Tables give the first ionization energy of lanthanum (La) as 538 kJ/mol. Cerium (Ce) has a first ionization energy of 534 kJ/mol. The measured first ionization energy of praseodymium (Pr) is 528 kJ/mol. The first ionization energy of neodymium (Nd) is 533 kJ/mol. The first ionization energy of promethium (Pm) is 539 kJ/mol. The element samarium (Sm) has a first ionization energy of 545 kJ/mol. The first ionization energy of the europium (Eu) atom is 547 kJ/mol. The first ionization energy of gadolinium (Gd) is 593 kJ/mol. The measured first ionization energy of terbium (Tb) is 566 kJ/mol. The element dysprosium (Dy) has a first ionization energy of 573 kJ/mol.